| Formula | Space group | System | Theory | Remark | E_f [eV atom⁻¹] | lab value |
|---|---|---|---|---|---|---|
| CoPd4 | I4/m, #87 | ferromagnetic order | r²SCAN | doubtful: it includes the strain energy of another functional's geometry | 0.0 | - |
| YAsO3 | R3m, #160 | - | GGA-PBEsol | - | -2.4 | - |
| KCu3Cl6 | C2/m, #12 | - | r2SCAN+U | - | -1.0 | - |
| CuPd2Sn | Fm-3m, #225 | - | PET-OMat-S (machine-learned potential) | - | -0.4 | - |
| YCo2Ga2 | P4/nmm, #129 | - | GGA-PBEsol | - | -0.4 | - |
| Ta5VSb2 | P-4m2 | - | r²SCAN | - | -0.2 | - |
| pentavanadium trisilicide (V5Si3) | I4/mcm, #140 | - | r²SCAN | - | -0.6 | formation enthalpy = -395 kJ/mol, or -0.512 eV/atom |
| IrCo4 | I4/mmm, #139 | - | GGA-PBEsol | - | 0.1 | - |
| gadolinium pyrosilicate (Gd2Si2O7) | C2/m, #12 | - | r²SCAN | - | -3.4 | - |
| CsSrH2F | P4/mmm, #123 | - | RPA@r2SCAN | - | -1.5 | - |
| La2Y2GePTe2 | Cmmm, #65 | 1/1 superlattice | GGA-PBEsol | - | -1.3 | - |
| Y3Hf3CoTe2 | P-62m, #189 | - | r²SCAN | - | -0.7 | - |
| GdYZn2As2O2 | P4mm, #99 | - | r²SCAN | - | -2.0 | - |
| GdSi3N5 | P212121, #19 | - | r²SCAN | - | -1.4 | - |
| Mg2RhPd | Fm-3m | - | r²SCAN | - | -0.6 | - |
| Li3LaI6 | C2 | - | r2SCAN+rVV10 | - | -1.5 | - |
| YNi2In | P63/mmc, #194 | - | HSE | doubtful: it includes the strain energy of another functional's geometry | -0.4 | - |
| NbIr | P2/m, #10 | - | BLYP | doubtful: it includes the strain energy of another functional's geometry | -0.5 | - |
| GaTiN2 | Amm2, #38 | - | r²SCAN | - | -1.2 | - |
| KSrNb2O6 | P4/mmm, #123 | - | r²SCAN | - | -3.0 | - |
| Ag2BiNi2V2O8(AsO4) | I41/acd, #142 | - | r2SCAN+U | - | -1.6 | - |
| Pt5B | P21/c, #14 | - | r²SCAN | - | -0.1 | - |
| AuScW2O8 | C2/c | - | r²SCAN | - | -2.3 | - |
| Ta2ZrS2Se4 | P3m1, #156 | - | LDA | - | -1.1 | - |
| wurtzite-derived beta-copper gallium oxide | - | - | r²SCAN | - | -1.3 | - |
| NbRuPt2 | P4/mmm, #123 | - | GGA-PBEsol | - | -0.6 | - |
| Ti7Ge3O20 | Cmmm, #65 | - | r²SCAN | - | -2.9 | - |
| Ba2NiRuTe6 | P21/m, #11 | - | r²SCAN | - | -0.8 | - |
| CdInPS | R3m, #160 | - | r2SCAN+rVV10 | - | -0.6 | - |
| K2Na3GaBr6 | C2/m, #12 | - | r2SCAN+rVV10 | - | -1.6 | - |
| CaMg2Ir | Cmcm, #63 | - | LDA | doubtful: it includes the strain energy of another functional's geometry | -0.3 | - |
| D022 VPt3 | - | ferromagnetic order | r²SCAN | doubtful: it includes the strain energy of another functional's geometry | -0.5 | VPt3 (I4/mmm): formation enthalpy = -110 kJ/mol (direct synthesis calorimetry at 1473 K) |